Ca3AsCl3 (Pm-3m) was studied in r2SCAN+rVV10, where its compression modulus equals 43 GPa.
Ag1 Br2 Cu1 (No. 115) was studied in DFT (PBEsol), where its compression modulus equals 44 GPa.
Cl1 Cu3 S3 Te1 (No. 160) was studied in r2SCAN shifted to the HSE06 gap, where its long-wavelength index of refraction equals 2.80, its high-frequency dielectric constant equals 7.85, its refractive index at 589 nm equals 3.38, its Δn (long-wavelength limit) equals 0.286, its optical birefringence at 589 nm equals 0.700 and its energy at which direct absorption first reaches 1 per micrometre equals 1.97 eV.
Tl6SeI4 (P4/mnc) was studied in BEEF-vdW, where its formation energy equals -0.66 eV per atom. In experiments on it, the formation enthalpy is -609.7 kJ/mol (298 K, EMF).
The (001) surface of Bi4Sb3Te (Pm) (ending in Bi over SbTe and, on the other side, ending in Bi over 2 Sb) was studied in r2SCAN+rVV10, where its average surface energy equals 0.54 J m-2 and its mean tensile surface stress τ (in-plane average) equals 0.5 N/m.
Ga2 Po1 Se2 (No. 109) was studied in r2SCAN+rVV10, where its Ga 4s orbital occupancy per atom equals 1.1, its normalized first moment of the occupied Ga 4s projected density of states about the VBM equals -6.73 eV, its Ga 4p orbital occupancy per atom equals 1.8, its Po 6p orbital occupancy per atom equals 4.2, its normalized first moment of the occupied Po 6p projected density of states about the VBM equals -1.53 eV and its Se 4p orbital occupancy per atom equals 4.4.
Within r2SCAN with HSE06's shift, a-Ga28Se72 (remark: a learned potential made the glass) is found to have a refractive index at 1550 nm of 2.648.
Cr4 S8 Tl1 V1 (No. 8) was studied in r2SCAN meta-GGA, where its energy above the convex hull equals 3 meV per atom, its atomisation energy per atom equals 4.21 eV per atom, its theoretical density equals 4.60 g/cm^3 and its ΔHf (incl. SOC) equals -1.031 eV per atom.
Within HSE03, stannite Cu2ZnGeS4 is found to have a calculated electronic band gap of 1.55 eV. As measured, it has a band gap of 2.25 eV (stannite, 300 K, direct).
Within r2SCAN meta-GGA, In2 Mg1 Sr1 (No. 62) is found to have an imaginary dielectric function ε2 (interband only) at 0.5 eV of 47, an imaginary dielectric function ε2 (interband only) at 0.75 eV of 30, an imaginary dielectric function ε2 (interband only) at 1 eV of 29, an imaginary dielectric function ε2 (interband only) at 1.25 eV of 38, an imaginary dielectric function ε2 (interband only) at 1.5 eV of 44 and an imaginary dielectric function ε2 (interband only) at 2 eV of 34.
V5O12 (C2) was studied in r2SCAN+U, where its largest sphere-integrated spin magnetic moment equals 0.77 μ_B.
Within r2SCAN+rVV10, Eu2 S2 Si1 Te2 (No. 11) is found to have a net magnetization of 0.87 T and a spin polarization at the Fermi level of 84 %.
Within r2SCAN meta-GGA, As2 La1 Ru1 (No. 139) is found to have a La 5d orbital occupancy per atom of 2.1, a La 4f orbital occupancy per atom of 0.2, an occupied La 4f band centre relative to EF of -1.85 eV, a Ru 4d orbital occupancy per atom of 7.5, an occupied Ru 4d band centre relative to EF of -2.54 eV and an As 4s orbital occupancy per atom of 1.5.
Within r2SCAN meta-GGA, Ag4 Al1 B2 Ga1 S8 (No. 5) is found to have an orientationally averaged effective hole mass (harmonic average) of 0.904 mₑ and a ΔH_mix relative to Ag2GaBS4 (I-4) and Ag2AlBS4 (I-4) of -0.031 meV per atom.
Within r2SCAN meta-GGA, Al3 Mg1 Ni2 (No. 123) is found to have a 400–700 nm absorption cross section per volume of a sphere in water in the small-particle limit of 16 μm²/μm³ and a 700–1350 nm absorption cross section per volume of a sphere in water in the small-particle limit of 4.7 μm²/μm³.
Within r2SCAN+rVV10, B1 F1 Se1 (No. 160) is found to have a layer thickness d (between outermost atomic centres) of 2.25 Å, a lattice strain on going from bulk to free-standing monolayer of 0.3 %, a basal spacing of the crystal of 5.12 Å and a shortest interatomic distance between layers of 3.43 Å.
B12 Hf1 (No. 225) (evaluated at temperature T = 300 K) was studied in r2SCAN meta-GGA, where its wavenumber below which vibrational modes carry 50% of the heat current equals 364 cm-1 and its wavenumber below which vibrational modes carry 90% of the heat current equals 622 cm-1.
Within r2SCAN+U, Ba1 Cr5 La5 O18 Ti1 (No. 143) is found to have an energy above the convex hull of 10 meV per atom and a theoretical density of 6.63 g/cm^3.
Within r2SCAN meta-GGA, Ca3Ni2Si4 (C2/m) is found to have an elastic tensor component C44 of 52.7 GPa, an elastic tensor component C55 of 63.4 GPa, an elastic tensor component C66 of 48.6 GPa, an elastic tensor component C15 of -11.2 GPa, an elastic tensor component C25 of -20.0 GPa and an elastic tensor component C35 of -27.1 GPa.
Within r2SCAN meta-GGA, B24 Co1 Fe11 (No. 36) is found to have a volume per atom of 7.1 Å3/atom.
cubic Ag2WO4 was studied in HSE06, corrected for spin-orbit coupling, where its calculated electronic band gap equals 3.28 eV. When it is measured, the band gap is 3.21 eV (powder, diffuse reflectance).
Within r2SCAN meta-GGA, Ge7 Si25(001) (No. 1) (outermost layer Ge2Si2, subsurface 4 Si, from the bulk band edges) is found to have a surface EA of 4.14 eV.
Substitutional arsenic on the sulfur site in Au1 K1 S5 (No. 72) (on the crystallographic 16k site with (x, y, z) = (0.21, 0.18, 0.11)) was studied in r2SCAN with HSE06 band edges, where its unpaired-spin count for q = +1 equals 0.00, its unpaired-spin count for q = 0 equals 1 and its unpaired-spin count for q = -1 equals 0.00.
Within r2SCAN+rVV10, Mo1 Ni4 Pd1 (No. 216) (remark: doubtful: it includes the strain energy of another functional's geometry) is found to have a formation energy of -0.04 eV per atom.
Within r2SCAN meta-GGA, Fe2AlO6 (P321) (remark: the magnetic order is undecided) is found to have a largest atomic magnetic moment of 2.94 μ_B, a net magnetization of 0.15 T, an absolute value of the spin polarization at EF of 83 % and an E(lowest non-FM order) − E(FM) of -54 meV per magnetic atom.
Within HSE06 hybrid DFT, Al2 Ca3 N4 (No. 15) is found to have a calculated electronic band gap of 3.76 eV.
Within r2SCAN meta-GGA, Cd1 In6 K1 (No. 123) is found to have a partial DOS of Cd 4d states at EF per eV and Cd atom of 0.006, a partial DOS of In 5s states at EF per eV and In atom of 0.053 and a partial DOS of In 5p states at EF per eV and In atom of 0.30.
Within HSE06 hybrid DFT, O3 Sn1 Sr1 (No. 74) (biaxial ε∥ = -1%, (100) plane) is found to have a calculated electronic band gap of 3.65 eV. Measurements on unstrained O3 Sn1 Sr1 (orthorhombic, Pnma) find an optical gap of 3.88 eV (powder, UV-Vis reflectance).
Within r2SCAN meta-GGA, Cd3 F8 Zn1 (No. 221) is found to have a Cd 4d orbital occupancy per atom of 10, a normalized first moment of the occupied Cd 4d projected density of states about the VBM of -4.63 eV, a Zn 3d orbital occupancy per atom of 10, a normalized first moment of the occupied Zn 3d projected density of states about the VBM of -3.04 eV, a F 2p orbital occupancy per atom of 5.8 and a normalized first moment of the occupied F 2p projected density of states about the VBM of -1.81 eV.
Within r2SCAN meta-GGA, Fe2 Nd2 O3 Se2 (No. 139) is found to have a theoretical density of 6.65 g/cm^3 and an E_hull (compound itself excluded from the hull) of 46 meV per atom.
Within RPBE, hexagonal ScRuSi(11-21) is found to have a DFT-RPBE adsorption energy Ead of molecularly adsorbed N2 of -0.37 eV.
Within TASK, Be1 Mg3 S2 Se2 (No. 160) (biaxial ε∥ = -0.75%, (10-10) plane) (remark: doubtful) is found to have a conduction-band effective mass of 0.42 mₑ.